DFT results

* spinel CdCr2O4 [Fd-3m]: HSE06 with independent particles Abbe number from the HSE06 band structure 27.5, HSE06 high-frequency dielectric constant in the independent-particle approximation 4.16, absorption coefficient α at λ = 193 nm from the HSE06 band structure 39.29 per μm; vs measured: electronic permittivity 4.6 (cubic spinel, single crystal, infrared reflectivity fit)